Calculated properties

Mo8Si15 in I4/mmm, No. 139 | r2SCAN | net magnetic moment: 0.00 μB/atom
AuCa8Ir2 in Cm, No. 8 | r2SCAN | calculated band gap: 0.00 eV
CuKS3Zr in Cmcm, No. 63 | HSE06 + SOC | undoped conductivity over relaxation time (900 K): 0.0013 ×10¹⁸ per Ω m s
CoF6Rb2 in Fm-3m, No. 225, [001] axis strained uniaxially by -3.6% | r2SCAN | volume: 16.8 Å³/atom; vs experimental value: unstrained CoF6Rb2 (Fm-3m): volume = 16.82 Å³/atom (diffraction)
Mg6HfV2O10 in P21/m | r²SCANh | density: 5.08 g/cm³ | energy above competing phases: 50 meV/atom
InP, V_In-P_In complex | r2SCAN (remark: P_In–v_In can rearrange into a lower defect) | transition level above valence band (0/-1): 0.32 eV
Sn3Se4 in R-3m, sheet, 1 layer | HSE12s (remark: doubtful) | work function: 5.24 eV
GeK4P4S12 in C2/c, No. 15 | HSEsol | formation energy: -0.75 eV/atom
Ag2CdSnS4 in I-42m | HSE06 | calculated band gap: 1.31 eV
Se4SnY6 in Cmcm, No. 63, 119Sn Mössbauer spectrum | r²SCAN+rVV10 | isomer shift against CaSnO3 or SnO2 (Sn): 1.77 mm/s | quadrupole splitting (Sn): 0.92 mm/s | field gradient Vzz (Sn): -10.6 ×10²¹ V/m² | field gradient's asymmetry (Sn): 0.55
HfNb2 in Cmmm, No. 65, in the unit cell of TaNb2 | PET-MAD-S 1.6 (machine-learned potential) | lowest optical phonon at the zone centre (negative if imaginary): 58.64 cm⁻¹
TaNb2Si2 in P4/mbm | PET-MAD-S 1.6 (machine-learned potential) (remark: without LO-TO splitting) | highest zone-center phonon frequency: 421 cm-1
orthorhombic Sb2S3(100) on rhombohedral BiFeO3(11-20) | r²SCAN+rVV10 | work of separation: 0.59 J/m² | shortest distance across: 2.15 Å | interface dipole: -0.34 eV
Br5Rb3Zn in Pnma, No. 62 | r²SCAN+rVV10 | formation energy: -1.71 eV/atom
α-O5V2 in Pmmn, No. 59, +3% equibiaxial strain in (100) | PBEsol | static dielectric constant: 16.3; vs experimental value: unstrained O5V2 (Pmmn): static permittivity = 13.84
BaBi7O in P-3m1, No. 164 | r2SCAN | shear modulus: 10 GPa | Young's modulus: 28 GPa